Computed values

PdGe(111)/BaMgF4(010) by r²SCAN+rVV10 (remark: this method failed a lab check: work of separation) => interface separation energy 0.479 J m⁻²
Ag8Zn3In2 (P2/m, no. 10) by r²SCAN => average Ag Bader charge -0.15 e, average Zn Bader charge 0.24 e, average In Bader charge 0.25 e
LiBaP (P63/mmc, no. 194), at 600 K by r²SCAN+rVV10 => third-order force as a percentage of the second-order force for classical thermal displacements 24, 100 × τ_4ph⁻¹/τ_total⁻¹ for heat-carrying modes 13, 100 × κ_C/(κ_P + κ_C) 6
rock-salt EuS (Fm-3m) by r²SCAN => volume 25.0 Å^3/atom; vs experimental value: volume = 26.58 Å³/atom (diffraction)
CaY2In3 (P4/mmm) by r²SCAN => average interband contribution to Im(ε) in the 800–2500 nm range 27
Fr4CrTe4 (I-42m) by r²SCAN+rVV10 shifted to the HSE06 gap => calculated energy difference ΔE (absorption onset minus band gap) 0.05 eV, photon energy hν at the 10 per micron onset of direct absorption 1.38 eV, absorption coefficient at 589 nm from direct transitions 0.00 per μm, theoretical maximum power conversion efficiency of a 0.5 μm thick solar cell from direct absorption 25.9 %
LaScOSe2 (P4/nmm, no. 129) by revPBE0 => strong optical absorption onset E_onset at 10 μm⁻¹ 3.474 eV, 589 nm reflectivity 20.21 %, n at 589 nm 2.633, extinction coefficient at 589 nm 0.035, n at 193 nm 2.234, extinction coefficient at 193 nm 1.422
Tl2AgPdCl6 (I4/m, no. 87) by r²SCAN+rVV10 => occupied Pd 4d band centre relative to E_F -3.30 eV, electron occupation of the 3p subshell per chlorine atom 5.4, occupied Cl 3p band centre relative to E_F -3.19 eV